1. orthorhombic Co$_3$FeMn$_4$ (Immm): r2SCAN field gradient Vzz (Fe) 0.54 ×10²¹ V/m², field gradient's asymmetry (Fe) 0.21
2. tetragonal GaZr$_2$ (I4/mcm): r2SCAN zero point swelling 0.31 % of volume, volume at 300 K 20.54 Å³/atom, density at 300 K 6.80 g/cm³, static bulk modulus 111 GPa, bulk modulus at 0 K 110 GPa, bulk modulus at 300 K 108 GPa [lab value: volume = 20.39 Å³/atom (diffraction)]
3. orthorhombic CoSc$_3$ (Immm): r2SCAN magnetisation 0.019 T, spin polarisation at Fermi level 15 %
4. orthorhombic PtCa$_2$O$_4$ (Pbam): r2SCAN elastic constant (C44) 57.0 GPa, elastic constant (C55) 64.3 GPa, elastic constant (C66) 60.8 GPa
5. rhombohedral U$_3$ThLi$_4$Se$_8$ (R-3m): r2SCAN sizes of spin moments (with spin-orbit coupling, Th) 0.17 μB, sizes of spin moments (with spin-orbit coupling, U) 2.50 μB
6. orthorhombic NiZrAs (Cmcm): rev-vdW-DF2 density of states within about 0.2 eV of the Fermi level 0.846 states/eV per atom
7. rhombohedral In$_2$Au$_4$CuLa (R-3m): r2SCAN nearest neighbours (Au–In) 2.76 Å, nearest neighbours (Cu–Au) 2.77 Å, nearest neighbours (La–Au) 3.18 Å
8. Li4WO5 (P-1), V on Li's site, site 2i at 0.07 0.19 0.7: r2SCAN with HSE06 band edges (remark: further charges may be stable) emission width at 300 K (electron capture at charge +3) 0.69 eV
9. orthorhombic MnTaB (Pmma): r2SCAN nearest neighbours (B–B) 1.91 Å, nearest neighbours (Mn–B) 2.15 Å, nearest neighbours (Ta–B) 2.38 Å
10. (0 1 0)-oriented orthorhombic FeNbGe surface (Pnma), 3.8-Å-thick slab: r2SCAN (remark: doubtful: the cells may be in different spin or electronic states, so their differences needn't come from the stated change) work function 4.5 eV
11. C6H5BrN2 (P-1), at 4 GPa: HSE06+D3 volume 10 Å³ per atom
12. zircon-type hafnium silicate, Si–vacancy defect pair ($\mathrm{Si_{Hf}}$–$\mathrm{Va_{Hf}}$): r2SCAN (remark: the host may rearrange around Si_Hf–v_Hf(+1)) transition level above valence band (+1/0) 0.20 eV
13. monoclinic Ti$_2$MnF$_9$ (C2/m): r2SCAN+U energy of formation -3.5 eV per atom
14. monoclinic LuCs$_2$P$_2$S$_7$ (C2): r2SCAN+rVV10 mean electron mass 1.10 electron masses
15. rhombohedral Mo$_3$WTi$_4$C$_4$ (R3m): PBEsol energy of formation -0.4 eV per atom
16. Pd12Au3Sn (P4/mmm): r2SCAN nearest neighbours (Pd–Au) 2.79 Å, nearest neighbours (Pd–Pd) 2.79 Å, nearest neighbours (Pd–Sn) 2.79 Å